{"compound": "Sr3Mn3BiP3", "space_group": "Fmmm", "method": "DFT-r2SCAN", "volumetric mass density [g/cm³]": 4.90, "atomisation energy per atom [eV per atom]": 3.77}
{"compound": "PbLuAgS3", "space_group": "Cmcm", "method": "rev-vdW-DF2", "volumetric mass density [g/cm³]": 7.39}
{"compound": "CaYNiSi2", "space_group": "C2/m", "method": "DFT-r2SCAN", "volumetric mass density [g/cm³]": 4.12, "E_compound − E_competing phases [meV per atom]": 89, "atomisation energy per atom [eV per atom]": 4.73, "DOS at the Fermi level [per eV per atom]": 0.46}
{"compound": "CsRbSr2F6", "space_group": "Fm-3m", "method": "DFT-r2SCAN", "volumetric mass density [g/cm³]": 3.94, "E_compound − E_competing phases [meV per atom]": 49, "atomisation energy per atom [eV per atom]": 4.67}
{"compound": "Cs3BP2", "space_group": "Immm", "experiment": "Cs3BP2 (monoclinic): density 3.548 g/cm³ (single crystal, X-ray density)", "method": "r2SCAN+rVV10", "volumetric mass density [g/cm³]": 3.57, "E_compound − E_competing phases [meV per atom]": 19, "atomisation energy per atom [eV per atom]": 3.20}
{"compound": "KAt (potassium astatide)", "space_group": "Pm-3m", "method": "r2SCAN+rVV10", "volumetric mass density [g/cm³]": 5.01, "E_compound − E_competing phases [meV per atom]": 35}
{"compound": "Ge2SbTe3Cl", "space_group": "R3m", "method": "r2SCAN+rVV10", "mean atomic volume [A^3/atom]": 28.4}
{"compound": "beta-silicon nitride", "space_group": "P63/m", "system": "started as P63", "experiment": "formation enthalpy -828 kJ/mol, or -1.226 eV/atom (powder, 298.15 K, fluorine combustion calorimetry)", "method": "DFT-PBE", "remark": "doubtful: it includes the strain energy of another functional's geometry", "enthalpy of formation [eV per atom]": -1.09}
{"compound": "SrCdSi2O6", "space_group": "C2/c", "method": "DFT-r2SCAN", "volumetric mass density [g/cm³]": 4.60, "E_compound − E_competing phases [meV per atom]": 15, "atomisation energy per atom [eV per atom]": 5.73}
{"compound": "SO2", "space_group": "Aea2", "method": "rev-vdW-DF2", "total magnetic moment per atom [μB per atom]": 0.00}
{"compound": "LiBeSb", "space_group": "F-43m", "method": "DFT-r2SCAN", "electron effective mass [m₀]": 0.31}
{"compound": "CsCl-type VMn", "method": "DFT-r2SCAN", "shear modulus μ [GPa]": 83, "Young's modulus [GPa]": 189}
{"compound": "Li11Sr2N5", "space_group": "Cmmm", "method": "DFT-r2SCAN", "total magnetic moment per atom [μB per atom]": 0.00}
{"compound": "Rh2CoGa", "space_group": "P4/mmm", "method": "DFT-r2SCAN", "largest atom-resolved magnetic moment [μ_B]": 2.29, "spontaneous magnetization [T]": 0.69, "abs((N_↑ − N_↓)/(N_↑ + N_↓)) at EF [%]": 74, "FM stabilisation energy against the most favourable competing order [meV per magnetic atom]": 50}
{"compound": "K2Mn2AsP", "space_group": "P4mm", "method": "DFT-r2SCAN", "largest atom-resolved magnetic moment [μ_B]": 3.98, "spontaneous magnetization [T]": 0.00, "FM stabilisation energy against the most favourable competing order [meV per magnetic atom]": -410}
{"compound": "ordered Mg0.5Zn0.5S0.5Se0.5", "space_group": "P3m1", "method": "DFT-PBEsol", "electron effective mass [m₀]": 0.17}